Cu2SiSe3 (010) [Cc]/BP (110) [F-43m] by r²SCAN+rVV10 => work of separation 1.37 J/m^2, shortest distance across the interface 2.03 Å, interface dipole potential -0.35 eV
amorphous Zr50Bi40Nb10 oxide by r²SCAN+rVV10 (remark: a learned potential made the glass) => average Bi Born effective charge Z* 4.23 e, average Nb Born effective charge Z* 5.77 e, average O Born effective charge Z* -2.64 e, average Zr Born effective charge Z* 5.23 e
La4ZnSe2S (P2/m, no. 10) by r²SCAN+rVV10 => Vzz(Zn) 3.59 ×10²¹ V/m², Zn-site field-gradient asymmetry parameter 0.82, Zn quadrupolar coupling constant CQ (absolute value) 10.6 MHz, maximum zinc nuclear quadrupole resonance (NQR) frequency 2.89 MHz, Vzz(S) -0.91 ×10²¹ V/m², S-site field-gradient asymmetry parameter 0.78
Ag2SnTeS2 (Imm2), neutral Ag vacancy, Ag-rich by r²SCAN+rVV10 => formation energy E_f 0.62 eV
Sc2Mg2AgAu2Zn (P-4m2, no. 115) by r2SCAN => volume per atom 18.2 Å3/atom
Si36.36N18.18O45.45 glass, Ga incorporated on the Si site, mean over sites by HSE06 (remark: this method failed its lab check in oxides; a learned potential made the glass; HSE06 spreads holes too much in silica; the carrier often lies away from the defect) => (0/-1) thermodynamic transition level above the valence band edge 0.88 eV, (0/-1) thermodynamic transition level below the conduction band edge 4.57 eV
amorphous Si55Al45 oxynitride with 10% N by HSE06 (remark: a learned potential made the glass) => calculated energy gap including band tails 4.995 eV
C14H14Cl2HgN2O (P-1, no. 2) by r²SCAN+rVV10 => nitrogen 2p occupation number per atom 3.6, mean energy of the filled nitrogen 2p states measured from the valence band edge -4.80 eV, hydrogen 1s occupation number per atom 0.7, mean energy of the filled hydrogen 1s states measured from the valence band edge -5.59 eV, mercury 5d occupation number per atom 9.9, mean energy of the filled mercury 5d states measured from the valence band edge -5.71 eV
SnGe2Se2S (Cmc21, no. 36) by r²SCAN + SOC => VB spin splitting 0.00 meV, valence-band spin-splitting coefficient α 0.06 eV Å, conduction band spin-splitting energy 8 meV, spin-splitting coefficient α for conduction electrons 0.06 eV Å
Ag6Zn2Ga (C2/c, no. 15) by r2SCAN => volume per atom 16.5 Å3/atom
RuRhGaSi (F-43m, no. 216) by r2SCAN => enthalpy of formation -0.61 eV/atom
KNdTe2 (R-3m) by r²SCAN+rVV10 => mean energy of the filled tellurium 5p states measured from the valence band edge -1.53 eV
4H-SiC, Be incorporated on the C sublattice, site 2a at 0 0 0.19 by r²SCAN with HSE06 band edges (remark: further charges may be stable) => (0/-1) thermodynamic transition level below the conduction band edge 1.32 eV, (-1/-2) thermodynamic transition level above the valence band edge 2.42 eV, (-1/-2) thermodynamic transition level below the conduction band edge 0.72 eV [experimental value: SiC (6H, P63mc): defect level above the valence band = 0.6 eV (for Be, acceptor, second level, thermal ionisation), defect level above the valence band = 600 meV (for Be, 300 to 1000 K, acceptor, second of two levels, Hall data); SiC (phase not stated): defect level above the valence band = 0.6 eV (3e+17 carriers per cm³, for Be, 100 to 400 K, acceptor, electrical measurements)]
Na2ScInI6 (R3, no. 146) by r2SCAN => lowest zone-center optical phonon frequency (negative if imaginary) 32.89 cm⁻¹, one-third of the trace of the high-frequency dielectric tensor 4.476, long-wavelength refractive index n∞ averaged over polarisation directions 2.116
Y2Ag2In3 (C2/m, no. 12) by r2SCAN => CIE 1976 lightness 80, CIELAB red-green coordinate a* -1, color parameter b* 5, chroma (C*ab) 5
SrNi2F8 (C2, no. 5) by HSE06 => calculated Eg (direct) 2.93 eV
C9H13CuN4S4 (P-1, no. 2) by HSE06 => calculated band gap Eg 1.43 eV
Cu2CdO4 (I41/a, no. 88) by r2SCAN => crystallographic density Dx 6.76 g/cm3, decomposition energy (negative if stable) -65 meV per atom, cohesive energy of the solid 3.76 eV/atom
Co13Ni2 (P-1, no. 2) by r2SCAN => fractional change in magnetic moment per fractional change in volume 0.46, K 203 GPa
Na3NpZr2S6 (C2/m) by r2SCAN => ⟨q_Bader⟩(Na) 0.86 e, ⟨q_Bader⟩(Np) 1.78 e, ⟨q_Bader⟩(Zr) 1.98 e, ⟨q_Bader⟩(S) -1.39 e
A15-type V3Ge by PBEsol => calculated band gap Eg 0.00 eV [experimental value: band gap = 0 eV (a metal, no gap)]
CsGdZnTeSe2 (Cmcm) by r²SCAN+rVV10 => enthalpy of formation -1.51 eV/atom
YAg(CO3)2 (C2/c, no. 15) by r2SCAN => silver 4d occupation number per atom 9.9, mean energy of the filled silver 4d states measured from the valence band edge -1.49 eV, yttrium 4d occupation number per atom 1.1, mean energy of the filled yttrium 4d states measured from the valence band edge -4.67 eV, carbon 2p occupation number per atom 1.4, mean energy of the filled carbon 2p states measured from the valence band edge -6.65 eV
Ga3Al5As8 (Pm), neutral Al vacancy (site 3 of 5), 32-atom cell, from the pure elements by PET-OMat-S (machine-learned potential) => formation energy E_f 3.70 eV